With r2SCAN meta-GGA, we obtain for AcOBr [P4/nmm] (face: (0 0 1)) a {001} Wulff area fraction of 71 %.
With PBE+D3(BJ), we obtain for a sheet of InGaSSe [R3m] (1 layer) a cleaving energy of 0.3 J/m^2.
Calculations on delafossite CuInO2 [R-3m] (+2.25% biaxial strain in the (11-20) plane, other dimensions held) with DFT (PBEsol) (remark: doubtful: the gap is so narrow that the bands may be crossed or inverted) yield a calculated VBM–CBM gap of 0.1 eV.
Calculations on NbKO$_{3}$ [P6$_{3}$/mmc] with r2SCAN meta-GGA yield a volume per atom of 14 Å3/atom. When NbKO3 (P4mm) is measured, the volume is 12.98 Å³/atom (diffraction).
With r2SCAN+D4, we obtain for NH$_{4}$H$_{2}$PO$_{2}$ [Cmme] a density of 1.69 g cm⁻³ and an energy relative to the most stable decomposition products of 21 meV atom⁻¹. In the lab, it shows a density of 1.634 g/cm³ (298 K).
With r2SCANh, we obtain for TaBaLiSe$_{4}$ [P2/m] a formation enthalpy of -1.4 eV per atom.
Calculations on Cs2NaMn3F12 [R-3] with DFT (PBE) yield a largest atomic magnetic moment of 3.18 Bohr magnetons, a magnetic polarization J of 0.45 T and an E(lowest non-FM order) − E(FM) of 0.0 meV per magnetic atom.
With DFT (PBEsol), we obtain for LiNCO [R3m] (remark: doubtful) a hole conductivity effective mass (directional harmonic mean) of 2.039 m_0.
With isotropic Eliashberg theory in PBEsol, we obtain for RhBe [Pm-3m] a T$_{c}$ (isotropic Migdal–Eliashberg) of 0.2 K.
With DFT (PBEsol), we obtain for SnTa$_{6}$Sb [Pm-3] a density of 15.19 g cm⁻³, an average nearest-neighbor distance of 2.695 Å, a lattice parameter a of 5.253 Å, an average distance between Sb and its 12 nearest neighbours of 2.934 Å and an average distance between Sn and its 12 nearest neighbours of 2.939 Å.
With r2SCAN+rVV10, we obtain for Hg$_{2}$NaCsS$_{3}$ [Pmm2] a density of 5.74 g cm⁻³, an energy relative to the most stable decomposition products of 112 meV atom⁻¹ and a cohesion energy of 2.50 eV per atom.
Calculations on the $\mathrm{N_{O}}$ defect (site 3 of 3) in ZrPb$_{2}$GeO$_{6}$ [I4mm] (16.7% N-doped) with DFT-LDA (remark: doubtful) yield a net spin magnetization integrated over the cell of 0.148 Bohr magnetons and a maximum atom-resolved spin moment of 0.068 Bohr magnetons.
Calculations on ULiN$_{2}$ [I4$_{1}$/amd] with r2SCAN meta-GGA yield a density of 8.47 g cm⁻³, an energy relative to the most stable decomposition products of -55 meV atom⁻¹ and a cohesion energy of 5.58 eV per atom.
With PBE+rVV10L, we obtain for W$_{2}$TaMo [P4/mmm] a volume per atom of 16 Å3/atom.
With r2SCAN meta-GGA, we obtain for GaCuLi$_{2}$P$_{2}$ [I-42d] a density of 3.89 g cm⁻³, an energy relative to the most stable decomposition products of 40 meV atom⁻¹ and a cohesion energy of 3.34 eV per atom.
Calculations on CaBr$_{2}$ [Fm-3m] with DFT (PBEsol) (remark: without LO-TO splitting) yield a highest-frequency Γ mode without LO–TO splitting of 128 cm-1.